{"formula": "Rh", "sg": "Fm-3m", "xc": "GGA-PBEsol", "N(E) within ~0.2 eV of EF [states/eV per atom]": 1.299, "average electron speed at the Fermi level [10⁵ m/s]": 6.149}
{"formula": "tetragonal Rb2AgF5", "sg": "P4/mmm, #123", "xc": "r²SCAN", "N(E) within ~0.2 eV of EF [states/eV per atom]": 0.651}
{"formula": "tetragonal SrPt2GaAl", "sg": "I-4m2, #119", "xc": "rev-vdW-DF2", "N(E) within ~0.2 eV of EF [states/eV per atom]": 0.465}
{"formula": "MgIrAgAl", "sg": "F-43m", "xc": "WC", "N(E) within ~0.2 eV of EF [states/eV per atom]": 0.356, "average electron speed at the Fermi level [10⁵ m/s]": 8.386}
{"formula": "tetragonal VMn2Si", "sg": "P4/mmm, #123", "case": "+3% biaxial strain in (001), no Poisson relaxation", "xc": "PBEsol+SOC", "N(E) within ~0.2 eV of EF [states/eV per atom]": 0.773, "largest single-site spin moment (m_max) [Bohr magnetons]": 0.639, "maximum magnitude of the site-projected orbital moment [Bohr magnetons]": 0.012}
{"formula": "theta-Al2Cu", "case": "-2.25% axial strain along [100] at fixed cross-section", "xc": "GGA-PBEsol", "N(E) within ~0.2 eV of EF [states/eV per atom]": 0.339, "strain energy [meV atom⁻¹]": 4.504, "uniaxial stress σ (positive in tension) [GPa]": -4.346}
{"formula": "orthorhombic Pd6AuZn2", "sg": "Fmmm, #69", "xc": "r²SCAN", "N(E) within ~0.2 eV of EF [states/eV per atom]": 0.478}
{"formula": "MoPd3", "sg": "I4/mmm", "xc": "r²SCAN", "N(E) within ~0.2 eV of EF [states/eV per atom]": 0.715, "average electron speed at the Fermi level [10⁵ m/s]": 4.041, "shear modulus (VRH average) [GPa]": 94.39, "isotropic Young's modulus in the Voigt–Reuss–Hill (VRH) scheme [GPa]": 249.2, "elastic constant C11 [GPa]": 309.0, "elastic constant C12 [GPa]": 205.4}
{"formula": "Rh3Cu5", "sg": "I-4m2", "xc": "rMS-RPBEl", "N(E) within ~0.2 eV of EF [states/eV per atom]": 0.957}
{"formula": "orthorhombic BaPtNiAl5", "sg": "Imm2, #44", "xc": "r²SCAN", "N(E) within ~0.2 eV of EF [states/eV per atom]": 0.298}
{"formula": "fluorite-type AuIn2", "case": "+1% biaxial strain in (110), no Poisson relaxation", "xc": "HSE", "N(E) within ~0.2 eV of EF [states/eV per atom]": 0.311, "average electron speed at the Fermi level [10⁵ m/s]": 13.78, "strain energy [meV atom⁻¹]": 2.050, "avg. in-plane stress (+ = tension) [GPa]": 1.029}
{"formula": "(10-10)-oriented hexagonal CaPtAl surface", "sg": "P-62m, #189", "case": "film thickness 17.8 Å", "xc": "vdW-DF-C09", "remark": "doubtful", "N(E) within ~0.2 eV of EF [states/eV per atom]": 0.442}
{"formula": "L12-ordered Au3Cu", "xc": "WC", "remark": "doubtful: the k-mesh, or the interpolation on it, may be too coarse", "N(E) within ~0.2 eV of EF [states/eV per atom]": 0.331, "average electron speed at the Fermi level [10⁵ m/s]": 8.230}
{"formula": "orthorhombic CaPtGa2", "sg": "Cmcm, #63", "xc": "r²SCAN", "N(E) within ~0.2 eV of EF [states/eV per atom]": 0.397}
{"formula": "hexagonal TaIrGe", "sg": "P-6m2, #187", "xc": "vdW-DF-cx", "N(E) within ~0.2 eV of EF [states/eV per atom]": 0.279}
{"formula": "SrMoO3", "sg": "Imma", "case": "+1.5% uniaxial strain along [001]", "xc": "WC", "remark": "doubtful", "N(E) within ~0.2 eV of EF [states/eV per atom]": 0.393}
{"formula": "TiCoGe2", "sg": "P4/nmm", "xc": "HSE", "N(E) within ~0.2 eV of EF [states/eV per atom]": 0.394}
{"formula": "cubic Li3Cu", "sg": "Fm-3m, #225", "xc": "HSE", "N(E) within ~0.2 eV of EF [states/eV per atom]": 0.332, "average electron speed at the Fermi level [10⁵ m/s]": 8.407}
{"formula": "tetragonal AlTiPt6", "sg": "P4/mmm, #123", "xc": "HSE", "N(E) within ~0.2 eV of EF [states/eV per atom]": 0.408}
{"formula": "NiSi2", "sg": "Fm-3m", "case": "+2.4% biaxial strain in the (111) plane", "xc": "GGA-PBEsol", "N(E) within ~0.2 eV of EF [states/eV per atom]": 0.315, "average electron speed at the Fermi level [10⁵ m/s]": 6.502, "direction-averaged Drude plasma frequency [eV]": 5.728, "Drude ħω_p (ab-plane component) [eV]": 5.885, "ħω_p,c [eV]": 5.401, "orientationally averaged ρλ figure of merit [10⁻¹⁶ Ω m²]": 12.04, "experiment": "unstrained NiSi2 (Fm-3m): plasma energy = 4.6 eV (Drude fit to optical constants); unstrained NiSi2 (Fm-3m): plasma energy = 4.6 eV"}
{"formula": "tetragonal Pt2Al3", "sg": "I4/mmm, #139", "xc": "HSEsol", "N(E) within ~0.2 eV of EF [states/eV per atom]": 0.187}
{"formula": "PtZn2Ge", "sg": "P63/mmc", "xc": "HSE", "N(E) within ~0.2 eV of EF [states/eV per atom]": 0.150}
{"formula": "orthorhombic SrCuO2", "sg": "Cmcm, #63", "case": "(010) biaxial strain, ε = -1%", "xc": "GGA-PBEsol", "remark": "doubtful: a missing or small moment may come from starting with too little spin, or none", "N(E) within ~0.2 eV of EF [states/eV per atom]": 0.171}
{"formula": "(101)-oriented tetragonal Nb5Mo4 surface", "sg": "I4/mmm, #139", "case": "film thickness 12.1 Å", "xc": "r²SCAN", "N(E) within ~0.2 eV of EF [states/eV per atom]": 0.857}